DFT results

1. hexagonal CePtSnH2 in P63/mmc: DFT (r2SCAN) local magnetic moment on Ce 0.94 Bohr magnetons
2. Sr3BiO3Cl3 in Pnma, at 300 K: DFT (r2SCAN) frequency at 50% cumulative lattice thermal conductivity 32 cm-1, frequency at 90% cumulative lattice thermal conductivity 138 cm-1
3. orthorhombic Zr3Co2In2 in Cmmm: DFT (r2SCAN) V_zz(Co) 2.56 ×10²¹ V/m², EFG asymmetry parameter η at the Co site 0.78, magnitude of the Co quadrupole coupling constant 26.0 MHz, highest-frequency Co NQR line 5.22 MHz, V_zz(In) -10.0 ×10²¹ V/m², EFG asymmetry parameter η at the In site 0.07
4. KEr2CuSe4 in Cmcm: DFT (r2SCAN) energy separation ΔE to the next valence band 0.08 eV
5. monoclinic Cu2VO3(AsO4) in Cm: DFT (r2SCAN) minimum vanadium–oxygen bond distance d_min 1.66 Å, minimum arsenic–oxygen bond distance d_min 1.68 Å, minimum copper–oxygen bond distance d_min 1.86 Å
6. Li3TiF8 in Cmcm: DFT (r2SCAN) V_zz(Ti) 1.11 ×10²¹ V/m², EFG asymmetry parameter η at the Ti site 0.01, magnitude of the Ti quadrupole coupling constant 6.61 MHz, highest-frequency Ti NQR line 1.42 MHz
7. amorphous In42Zn40Mg18 oxide: r2SCAN with HSE06's shift (remark: a learned potential made the glass) refractive index n at λ = 633 nm 2.045
8. tetragonal La2BeSb4 in P-4m2: r2SCAN+rVV10 calculated fundamental gap including spin–orbit effects 0.00 eV
9. cubic WTa in Fd-3m, fixed WMo cell: HSE03 (remark: doubtful) Fermi velocity averaged over the Fermi surface 7.762 10⁵ m/s
10. orthorhombic Ti3PdPt2Zn2Al in Amm2: DFT (r2SCAN) V_zz(Pd) 5.11 ×10²¹ V/m², EFG asymmetry parameter η at the Pd site 0.20, magnitude of the Pd quadrupole coupling constant 81.5 MHz, highest-frequency Pd NQR line 24.3 MHz, V_zz(Zn) 4.88 ×10²¹ V/m², EFG asymmetry parameter η at the Zn site 0.21
11. rutile-type CrO2: DFT (r2SCAN) largest atomic magnetic moment 1.83 Bohr magnetons, saturation magnetization 0.83 T, abs((N_↑ − N_↓)/(N_↑ + N_↓)) at E_F 100 %, energy of the lowest non-ferromagnetic order relative to the ferromagnetic state 49 meV per magnetic atom; vs measured: saturation magnetisation 0.647 T (rutile, 293 K)
12. Zn0.8125Cd0.1875S0.4375Se0.5625/Hg0.0625Cd0.3125Mg0.625S heterostructure, pseudomorphic on GaAs(001): HSE06 with spin–orbit coupling E_c(second layer) - E_c(first layer) -0.084 eV, E_v(first layer) - E_v(second layer) 0.846 eV, calculated band gap of the first layer 2.368 eV, calculated band gap of the second layer 3.130 eV
13. triclinic Ti3Ta4W2 in P-1: DFT (r2SCAN) saturation magnetization 0.13 T, spin polarisation P(E_F) 5 %
14. In3AlP4 in I-42m, -2.4% biaxial strain in the (100) plane, other dimensions held: DFT-PBEsol frequency of the lowest Γ-point optical mode (negative values denote imaginary frequencies) 64.68 cm-1, orientationally averaged electronic relative permittivity ε_r,∞ 9.945, long-wavelength refractive index n_∞ averaged over polarisation directions 3.154
15. K2SCl6 in Fm-3m: PET-OMAD-S (machine-learned potential) modulus of rigidity (Hill average) 10.19 GPa, aggregate Young's modulus Y (VRH) 25.16 GPa, elastic stiffness coefficient c11 25.90 GPa, elastic stiffness coefficient c12 10.71 GPa, elastic stiffness coefficient c44 12.41 GPa, Poisson's ratio (Hill) 0.234
16. monoclinic Rb(UO2)2(C2O4)2(OH)·2H2O in P21/m: r2SCAN with spin–orbit coupling valence-band spin-splitting energy 0.00 meV, valence-band spin-splitting coefficient α 0.00 eV Å, CB spin splitting 0.00 meV, conduction-band spin-splitting constant α 0.00 eV Å
17. tetragonal VCr2PtN in P4/mmm: DFT (r2SCAN) ρ 10 g/cc
18. hexagonal W3Te2Se4 in P-6m2, W vacancy defect, 1a position with (x, y, z) = (0, 0, 0): r2SCAN+rVV10 with HSE06 band edges ZPL energy for electron capture by the +1 charge state 0.68 eV, Franck–Condon shift for electron capture at charge +1 0.02 eV, PL peak position for radiative electron capture by the +1 charge state 0.66 eV, full width at half maximum of the emission band at room temperature for electron capture at charge +1 0.08 eV
19. rhombohedral CoCr2GeO6 in R3: hybrid DFT (HSE06) calculated E_g^dir 4.00 eV
20. orthorhombic Al3PAs2 in Cmc21: SevenNet-0 (machine-learned potential) frequency of the lowest Γ-point optical mode (negative values denote imaginary frequencies) 90.53 cm-1
21. cubic AgInCr4Se8(110) slab in F-43m, terminated by Cr over 2 Se, from the bulk band edges: DFT (r2SCAN) surface ionisation energy 5.38 eV
22. hexagonal BaMoO3 in P63/mmc, double counting: fixed, bands: pbesol, kelvin: 600: PBEsol+DMFT at 600 K with a fixed double counting minimum of the magnetic-ion character at the VBM and at the CBM (DMFT, 0 if gapless or if the gap is set by a wide band) 0.00 %
23. orthorhombic BaLaAgSe2S in Cmcm, N on the Se site: r2SCAN+rVV10 with HSE06 band edges (remark: further charges may be stable) number of unpaired electrons in the 0 charge state 1, number of unpaired electrons in the -1 charge state 0.00
24. Na3In3CrO8 in R-3m: r2SCAN+U heat of formation -1.93 eV per atom
25. monoclinic Y2Rh2Al3 in C2/m: DFT (r2SCAN) Fermi-level DOS projected onto Y 4d orbitals (per eV per Y atom) 0.59, Fermi-level DOS projected onto Rh 4d orbitals (per eV per Rh atom) 0.30, Fermi-level DOS projected onto Al 3p orbitals (per eV per Al atom) 0.36
26. trigonal RbKTcF6 in P-31c: DFT (r2SCAN) electron effective mass for density of states calculations 27 mₑ, N_c at room temperature 3.5e+21 cm^-3, energy distance to the next-lowest conduction band with the same spin orientation 0.00 eV, energy offset to the CBM of the other spin channel 1.32 eV, m_h* 28 mₑ, density of states effective mass of holes 16 mₑ
27. orthorhombic RbRa2BiO5 in Immm: hybrid DFT (HSE06) calculated electronic band gap 2.64 eV
28. CoPt2Cu in R-3m: DFT (r2SCAN) V_zz(Co) 2.52 ×10²¹ V/m², EFG asymmetry parameter η at the Co site 0.00, magnitude of the Co quadrupole coupling constant 25.6 MHz, highest-frequency Co NQR line 5.49 MHz, V_zz(Cu) -2.16 ×10²¹ V/m², EFG asymmetry parameter η at the Cu site 0.00
29. cubic ZrB12 in Fm-3m: revTPSS compression modulus 241 GPa; vs measured: bulk modulus 234 GPa (from elastic constants measured at low temperature)
30. tetragonal LiGdHg16Be2Se20 in P-4: r2SCAN+rVV10 volume 27.4 Å3/atom
31. tetragonal CoPt5 in P4/mmm: DFT (r2SCAN) total DOS at the Fermi energy calculated with SOC 1.14 per eV per atom, E_coh with spin-orbit coupling 5.12 eV per atom
32. monoclinic (NH4)2MgF4 in P21/c: r2SCAN+rVV10 stiffness coefficient c46 -2.7 GPa